| Formula | Space group | Case | Theory | Computed energy band gap [eV] | experimental value |
|---|---|---|---|---|---|
| tetragonal LaBiOS2 | - | - | HSE06 with spin-orbit coupling | 0.7 | band gap = 1.0 eV (tetragonal layered, CeOBiS2 type, powder, diffuse reflectance) |
| VCuAl | - | slab cut parallel to the (001) plane, ≈8-Å-thick layer | HISS | 0.0 | - |
| Sr3Mn2AmO8 | Amm2 | - | HSE | 0.0 | - |
| Mo3GaSi5 | Fdd2 | - | r²SCAN | 0.0 | - |